First-principles data

Crystal; Symmetry; System; observed; Theory; Remark; Result
HfSiO4; I41/amd; B on Si's site next to Ti on Hf's site; -; HSE06; -; "net spin moment (charge 0) 1 μB; net spin moment (charge -1) 0 μB; net spin moment (charge -2) 1 μB; net spin moment (charge -3) 2 μB"
C11H17NO9Zn; P1, #1; -; -; r²SCAN+rVV10; -; "gap slope with pressure -67.8 meV/GPa; calculated gap slope with log volume 1.28 eV; calculated least direct gap slope with log volume 0.97 eV; hydrostatic bulk modulus 18.9 GPa"
PbBa4O5; I4, #79; -; -; HSE06; -; calculated band gap 3.37 eV
NpCrOSe2; C2/m, #12; -; -; HSE06; -; calculated least direct gap 0.59 eV
AlCaSiO4F; C2/c, #15; substitutional nitrogen on the oxygen site, site 8f at 0.1 0.21 0.61, in the growth that favours it most; -; r²SCAN with HSE06 band edges; -; formation energy with Fermi level in mid gap 2.03 eV
VCuP2S6; P1, #1; -; -; r²SCAN+SOC; -; spin magnetisation 0.12 T
GaIn2Sc3N6; P2/m, #10; -; -; PBEsol; -; "transverse speed of sound in a polycrystal 4.452 km/s; elastic Debye temperature 652.6 K"
bixbyite scandium sesquioxide (111); -; top layer 3 O, then 3 O and 3 O, from the bulk band edges; -; HSE06; -; surface electron affinity 1.77 eV
Ga2AlInTeSe3; Cm, #8; -; -; rVV10; without LO-TO splitting; top optical phonon 351 cm-1
Hf2CdC; Cmcm; -; -; r2SCAN; -; energy of formation -0.70 eV/atom
Zr2Pt2AlBi; I-42d; -; -; r2SCAN; -; "rms displacement at 298 K (Zr, c) 0.064 Å; rms displacement at 298 K (Zr, perpendicular to c) 0.066 Å; rms displacement at 298 K (Pt, c) 0.068 Å; rms displacement at 298 K (Pt, perpendicular to c) 0.067 Å; rms displacement at 298 K (Al, c) 0.075 Å; rms displacement at 298 K (Al, perpendicular to c) 0.077 Å"
manganese diselenide; R-3m, #166; -; MnSe2 (P-3m1): saturation moment per atom = 1.3 μB (monolayer, film, approximate, MBE-grown on GaSe-seeded GaAs); r²SCAN+rVV10; -; net moment 1.00 μB/atom
CuMgSi; P63/mmc, #194; -; -; r2SCAN; -; "root-mean-square Fermi velocity 10.70 10⁵ m/s; plasma frequency along a 6.12 eV; plasma frequency along b 6.12 eV; plasma frequency along c 9.63 eV"
C24H32CuN4O6; P-1; (011) surface, ending in 2 H (out of C2H3) over O, H (out of 3 H), 2 H (out of 3 H), 2 H, C, N, C2H (out of C2H3) and 2 C; -; r²SCAN+rVV10; -; surface energy 0.25 J/m2
InPd2Ba; R-3m, #166; -; -; r2SCAN; -; "width of hyperbolic range 0.00 eV; mean interband ε2 from 800 to 2500 nm 22"
AsTeSe glass (atomic ratio As:Te:Se = 23:16:61); -; -; -; r²SCAN with HSE06's shift; a learned potential made the glass; refractive index at 1550 nm 3.063
PaKSe2S; P4/mmm, #123; -; -; HSE06; -; calculated band gap 1.60 eV
Sn3Sc9C2; P-3m1, #164; -; -; r2SCAN; -; volume 19.9 Å³/atom
Ge5Se7; C2/m, #12; -; -; PET-OMat-S (machine-learned potential); doubtful: it relaxed to a cell whose proportions differ from the given one's by over 8%; "shear modulus (Hill average) 12.77 GPa; Young's modulus (Hill average) 31.82 GPa; Poisson's ratio (Hill average) 0.245; longitudinal speed of sound in a polycrystal 2.731 km/s; transverse speed of sound in a polycrystal 1.586 km/s; elastic Debye temperature 179.3 K"
cubic aluminium nitride; F-43m, #216; +3.38% shear strain between [110] and [001]; unstrained AlN (zincblende, F-43m): band gap = 5.34 eV; GW (G0W0@r²SCAN); -; calculated band gap 4.86 eV
PbBaCs2F6; Fm-3m, #225; -; -; r2SCAN; -; calculated band gap 4.97 eV
Ni7GaP2; I4/mmm; -; -; r2SCAN; -; "mean Bader basin volume (Ni) 11.0 Å³; mean Bader basin volume (Ga) 11.4 Å³; mean Bader basin volume (P) 12.8 Å³"
CdSb-type zinc monoarsenide; -; -; thermal conductivity = 2 W/(m K) (295 K, total conductivity measured at 2-400 K); Boltzmann equation in r²SCAN; -; "share of the lattice thermal conductivity that is tunnelling between modes at 300 K by the Boltzmann equation in r2SCAN 6.23 %; ratio of the lattice thermal conductivity in r2SCAN at 300 K in the best direction to that in the worst 1.24; lattice thermal conductivity in r2SCAN at 300 K in the worst direction 2.87 W/(m K); mean width of the phonons, as a share of their frequency, in r2SCAN at 300 K 3.9 %; mean lattice thermal conductivity at 300 K by the Boltzmann equation in r2SCAN 3.30 W/(m K)"
chalcopyrite cadmium silicon diarsenide; I-42d, #122; on the r2SCAN structure; band gap = 1.51 eV (chalcopyrite); G0W0@r²SCAN; -; calculated band gap 1.49 eV
Fr2LiBiBr6; Fm-3m; -; -; r²SCAN+rVV10; -; "field gradient Vzz (Fr) 0.00 ×10²¹ V/m²; field gradient Vzz (Li) 0.00 ×10²¹ V/m²; field gradient Vzz (Bi) 0.00 ×10²¹ V/m²; field gradient Vzz (Br) 23.3 ×10²¹ V/m²; field gradient's asymmetry (Br) 0.00; quadrupole coupling size (Br) 174 MHz"
CaNbO3; Pnma; -; -; r2SCAN; -; energy of formation -3.06 eV/atom
PaYS4; C2/m, #12; -; -; r²SCAN+rVV10; -; isochoric specific heat at 298 K 0.306 J/(g K)
C16H10FNOS; P-1, #2; -; -; r²SCAN+rVV10; -; "field gradient Vzz (O) -14.7 ×10²¹ V/m²; field gradient's asymmetry (O) 0.02; quadrupole coupling size (O) 9.07 MHz; highest NQR line (O) 2.72 MHz; field gradient Vzz (N) -7.75 ×10²¹ V/m²; field gradient's asymmetry (N) 0.38"
MnOF; Imma, #74; at 600 K; -; r²SCAN+U; -; "median speed (heat carriers along the best direction) 4.1 km/s; median lifetime (heat carriers along the best direction) 2.0 ps"
strontium hafnium oxide; Cmcm, #63; -; SrHfO3 (perovskite): density = 7.74 g/cm³ (from unit-cell volume); r2SCAN; -; density 7.63 g/cm³
WY2Ba3O9 (10-10); P-3m1, #164; top layer half a layer of O, then BaY, from the bulk band edges; -; r2SCAN; -; surface electron affinity 2.98 eV
Hg4S2SeTe; I-42m, #121; -; -; r2SCAN; -; "lattice constant a 6.164 Å; lattice constant c 12.32 Å; density 7.615 g/cm³; mean distance to the nearest neighbour 2.637 Å"